Formula; Space group; Case; Theory; Remark; Result; measured
Ga3In2P2As3; Cm; +1% (010) biaxial strain; DFT-PBEsol; -; computed minimum direct energy gap 0.222 eV; -
Rh3Te4; Fd-3m; -; DFT-PBE; -; "ρ_calc 8.07 g/cm3; E_compound − E_competing phases 19 meV per atom; atomization energy per atom 4.18 eV per atom; density of states at the Fermi energy 0.68 per eV per atom"; -
RuCo8S8; Fm-3m; -; DFT-r2SCAN; -; "ρ_calc 5.81 g/cm3; E_compound − E_competing phases 17 meV per atom; atomization energy per atom 4.45 eV per atom; density of states at the Fermi energy 0.33 per eV per atom"; -
TiHfCN; P3m1; using the HfMoCN cell parameters; DFT-PBE; -; computed VBM–CBM gap 0.00 eV; -
zinc blende BAs; -; -; DFT (LDA); -; directionally averaged hole effective mass (harmonic mean) 0.233 m₀; -
NbCaO3; Pm-3m; under 20 GPa; DFT-PBEsol; -; density of states within about 0.2 eV of the Fermi energy 0.209 states/eV per atom; -
Sc2Ca3O6; C2/m; -; DFT-r2SCAN; -; "ρ_calc 3.43 g/cm3; atomization energy per atom 6.30 eV per atom"; -
CoSi; Pnma; -; DFT-r2SCAN; -; formation energy -0.43 eV per atom; CoSi (FeSi type, P213): formation enthalpy = -24 kcal/mol
IrLiRb2Br6; Fm-3m; -; r²SCAN+rVV10; -; computed minimum direct band gap 1.38 eV; -
In2CuCo; Fm-3m; -; DFT-PBEsol; -; lowest Γ-point phonon frequency excluding acoustic modes (imaginary reported as negative) 107.1 cm^-1; -
L12 In3Y; -; -1.5% (001) biaxial strain; DFT (LDA); -; "density of states within about 0.2 eV of the Fermi energy 0.436 states/eV per atom; strain energy per atom 5.066 meV per atom; half-trace of the in-plane stress tensor (compression negative) -2.280 GPa"; -
GaRhMoNb5; Pmm2; -; DFT-PBE; -; formation energy -0.22 eV per atom; -
SrBrCl3; P21/m; spin-paired calculation; r²SCAN+rVV10; -; computed minimum direct band gap 2.12 eV; -
TiHfO4; P-421m; -; DFT-PBEsol; -; "relative permittivity εr (electronic contribution, averaged over directions) 6.154; orientationally averaged refractive index in the long-wavelength limit 2.481; birefringence n∥ − n⊥ relative to the optic axis 0.141"; TiHfO4 (orthorhombic, Pbcn): refractive index = 2.08 (film, at 550 nm, as deposited, XPS Hf:Ti 0.48:0.52)
PrTlTe2; R-3m; -; DFT-PBE; 4f moments left out; net magnetic moment μ 0.00 μ_B/atom; -
B2 AgMg; Pm-3m; -; PET-MAD-S 1.6 (machine-learned potential); -; volume per atom 18.0 Å³ per atom; volume = 16.85 Å³/atom (diffraction)
In2GaAs3; I-4m2; -; DFT-PBE; doubtful: it includes the strain energy of another functional's geometry; formation energy -0.25 eV per atom; -
PtSnS2Se2; -; two-dimensional structure, +2.4% in-plane biaxial strain; PW91; -; electron band mass 0.56 m₀; -
Th3BaSi4; Pmmn; -; DFT-PBE; -; net magnetic moment μ 0.00 μ_B/atom; -
PdF4; Fdd2; -; Boltzmann equation in r²SCAN; -; orientation-averaged phonon thermal conductivity at room temperature from r²SCAN Boltzmann transport calculations 3.95 W/(m K); -
RuTe2; Pa-3; +2% (001) biaxial strain; DFT-PBE; -; lowest Γ-point phonon frequency excluding acoustic modes (imaginary reported as negative) 94.96 cm^-1; -
CdBi2Te4; R-3m; -; r²SCAN+rVV10; -; "ρ_calc 7.51 g/cm3; E_compound − E_competing phases 20 meV per atom; atomization energy per atom 2.67 eV per atom"; -
BeBF5; P-62c; -; DFT-r2SCAN; -; volume per atom 17.9 Å³ per atom; -
CsCl-type PdCa; -; compare: elements; RPBE; -; "V_RPBE 23.21 Å³ per atom; energy of formation E_f at the RPBE level -0.651 eV per atom"; -
FeSi-type RhGe; -; -; DFT-r2SCAN; -; rms group velocity of electrons at the Fermi energy 3.45 10⁵ m/s; -
Sn2Ti6B; P-62m; -; DFT-r2SCAN; -; volume per atom 16.8 Å³ per atom; -
Ge_(1−x)Si_x (x = 50%) doped with 10^19.6 cm⁻³ Ga and grown at 900 °C; -; -; HSE (25% exact exchange in Si, 33% in Ge) defect energies with mass action; in holes, at the solubility limit; base-10 logarithm of the doping limit per cm³ 20.28; -
Ba2AgReO6; R-3; -; DFT-r2SCAN; -; formation energy -2.21 eV per atom; -
Fe3Te; Immm; -; r²SCAN+rVV10; -; "ρ_calc 7.19 g/cm3; E_compound − E_competing phases 60 meV per atom; atomization energy per atom 4.31 eV per atom; density of states at the Fermi energy 0.48 per eV per atom"; -
wurtzite AlN; P63mc; -1% (0001) biaxial strain; HSE06@PBE; -; computed VBM–CBM gap 5.75 eV; unstrained AlN (2H, P63mc): band gap = 6.2 eV (direct)
Bi2TeSe2; C2/m; sheet, 1 layer; PBE+D3(BJ); -; cleavage energy Ecl 0.42 J m⁻²; -
wurtzite LiF; P63mc; +2% (11-20) biaxial strain; GW (G0W0 from PBE); -; computed minimum direct energy gap 11.95 eV; unstrained LiF (NaCl structure, Fm-3m): band gap = 13.6 eV